Computed values

Mg2YRu2 [I4/mmm] by DFT-PBEsol => cell volume per atom 19.4 Å3/atom
K2S3 [Cmc2_1], uniaxial [100] strain of +1.6% by DFT-PBEsol => cell volume per atom 26.3 Å3/atom [experiment: unstrained K2S3 (Cmc21): volume 27.08 Å³/atom (diffraction)]
TlAg2RhBr6 [R-3] by r2SCAN+rVV10 => cell volume per atom 28.5 Å3/atom
TlCuMnSe2 [I-4m2] by DFT-r2SCAN => cell volume per atom 22.9 Å3/atom